With r²SCAN, we obtain for monoclinic HfRhSr2O6 (P2_1/c) a volume per atom of 12.8 A^3/atom. Calculations on cubic AlPtCoTi (F-43m) with r²SCAN yield a magnetic moment of 0.50 Bohr magnetons per atom. Measurements on TiN (Fm-3m) find a volume of 9.49 Å³/atom (diffraction). With r²SCAN, we obtain for hexagonal titanium nitride (P6_3/mmc) a volume per atom of 9.6 A^3/atom. With r²SCAN, we obtain for orthorhombic GaRu4V3 (Pmmm) a magnetic Curie temperature of 161 K, a TMF of 200 K, a Curie–Weiss θ of 186 K and a magnon bandwidth W of 415 meV.